Computed values

1. BN [R3m]: DFT-HSE06 calculated least direct gap 9.14 eV [experimental value: BN (hexagonal (h-BN), P63/mmc): smallest direct gap = 6.4 eV (film, 300 K, photocurrent spectroscopy)]
2. Cd2SiTe4 [P-42m, no. 111]: HSEsol calculated least direct gap 1.77 eV, density 5.53 g/cm³, energy above competing phases 29 meV/atom